Compound  Space group  System  Method  Result  experiment
Cs7Fe2F11  Cmmm  -  r2SCAN+U  mass density 4.71 g/cc; energy above the convex hull of competing phases 56 meV per atom  -
wurtzite zinc sulphide  -  +1.6% uniaxial deformation along [0001]  GGA-PBEsol  lattice parameter along the a axis 3.764 Å; unit-cell edge length c 6.301 Å; mass density 4.186 g/cc; average nearest-neighbour interatomic distance 2.321 Å; minimum first-shell distance around Zn 2.321 Å; distance from Zn to its farthest first-shell neighbor 2.336 Å  unstrained ZnS (wurtzite 2H, P63mc): density = 4.09 g/cm³ (X-ray density); unstrained ZnS (wurtzite, P63mc): a = 3.814, c = 6.257 Å
Li2ZnAl  Fm-3m, no. 225  -  r2SCAN, for the best-conducting or the mean polarisation  first plasmon energy Ep (best-conducting or mean polarisation) 12.21 eV  -
HgZn5S4Se2  Cm, no. 8  (001) plane strained biaxially by +1%  GGA-PBE  calculated band gap 0.81 eV  -
marcasite-type ruthenium diarsenide  Pnnm, no. 58  -  GGA-PBEsol  wavenumber of the lowest-lying optical phonon at the Brillouin zone centre (negative if imaginary) 128.6 1/cm; average κL at 300 K 35.82 W/m-K; average κL at 300 K (isotopically pure) 38.22 W/m-K  thermal conductivity = 16 W/(m K) (polycrystal, 295 K, laser flash)
LaNi2Si2  I4/mmm, no. 139  -  r2SCAN+rVV10  mass density 6.43 g/cc; energy above the convex hull of competing phases -14 meV per atom; atomization energy per atom 5.52 eV atom⁻¹; density of states at the Fermi level 0.71 per eV per atom  -
Ni2ScSbO6  R3  -  r2SCAN+rVV10  cell volume per atom 10.7 A^3/atom  -
CsCrF4  P-62m, no. 189  -  r2SCAN+U  current spin polarization P (maximized over direction) 0.0 %; maximal altermagnetic spin-splitting energy 0.00 eV; average AM spin splitting 0.000 eV  -
CaTiOF4  Cc, no. 9  -  r2SCAN meta-GGA  net spin moment 0.00 μB/atom  -
ordered ZnSn0.5Ge0.5O3  R3, no. 146  (0001) plane strained biaxially by -3%  GGA-PBE  calculated direct band gap 1.280 eV  -
NaScIn2Cl6  Fm-3m, no. 225  -  r2SCAN+rVV10, averaged at 300 K  mean hole effective mass mh* 1.00 m_e  -
Ti2Os  P-3m1, no. 164  -  r2SCANh  calculated band gap 0.00 eV  -
In2AlP2Sb  I-4m2, no. 119  -  GGA-PBEsol  wavenumber of the lowest-lying optical phonon at the Brillouin zone centre (negative if imaginary) 42.59 1/cm; average κL at 300 K 8.796 W/m-K; κL (⊥ c, 300 K) 11.02 W/m-K; average κL at 300 K (isotopically pure) 8.818 W/m-K  -
actinium trichloride (AcCl3)  P6_3/m, no. 176  temperature: 300  self-consistent phonons (a learned potential corrected by PBEsol, on DFT's structure as the potential relaxed it when warm)  lowest static phonon frequency in the supercell at 300 K from SCPH with a PBEsol-corrected machine-learning potential 24 1/cm; static ω_min of the cell-doubling modes (SCPH, 300 K, PBEsol-corrected potential) 24 1/cm; static SCPH frequency of the lowest Γ-point optical mode at 300 K with a PBEsol-corrected potential 63 1/cm; degree of anharmonicity σ at 300 K from SCPH, as relaxed with a machine-learning potential corrected to PBEsol 0.28; V(300 K) from SCPH with a PBEsol-corrected MLIP 28.57 A^3/atom; vibrational Helmholtz free energy F_vib at T = 300 K from SCPH calculations with a PBEsol-corrected interatomic potential -33.7 meV per atom  volume = 28.74 Å³/atom (diffraction)
silver permanganate (AgMnO4)  I-42m, no. 121  -  HSE06 hybrid DFT  calculated band gap 0.97 eV  -
RbOH·2H2O  I4mm, no. 107  -  r2SCAN meta-GGA  cell volume per atom 9.8 A^3/atom  -
breithauptite (nickel antimonide)  P6_3/mmc, no. 194  uniaxial strain ∥ [0001]: +3%, transverse dimensions constant  WC  calculated band gap 0.00 eV  -
Sm2CrO6  C2/c, no. 15  -  GGA-PBE  mass density 6.21 g/cc; energy above the convex hull of competing phases -27 meV per atom  -
3C-silicon carbide  -  (110) plane strained biaxially by +4.5%  GLLB-SC  hole effective mass mh* harmonically averaged over directions 0.537 m_e  unstrained SiC (3C, F-43m): hole mass = 0.45 m_e
ScAlO3  Pm-3m  -  SevenNet-l3i5 (machine-learned potential)  G_VRH 111.6 GPa; polycrystalline Young's modulus (Hill) 286.1 GPa; single-crystal elastic constant C11 353.2 GPa; single-crystal elastic constant C12 151.3 GPa; single-crystal elastic constant C44 119.4 GPa; Γ-point frequency of the computational cell's topmost phonon branch 816.2 1/cm  ScAlO3 (perovskite, Pnma): shear modulus = 140 GPa (isotropic aggregate value)
Cs3Pt2Ge2Br  F-43m, no. 216  -  r2SCAN+rVV10  mass density 4.15 g/cc; atomization energy per atom 3.60 eV atom⁻¹  -
GaAlO3  R3c  -  PBE0@PBE  calculated band gap 6.42 eV  GaAlO3 (alloy, R-3c): band gap = 6.45 eV (film, XPS energy-loss onset)
NaBaPdH3  P6_3/mmc, no. 194  -  r2SCAN meta-GGA  cell volume per atom 16.1 A^3/atom  -
Rb3PdF5  P4/mbm, no. 127  -  r2SCAN meta-GGA  mass density 4.31 g/cc; energy above the convex hull of competing phases 8 meV per atom; atomization energy per atom 3.67 eV atom⁻¹  -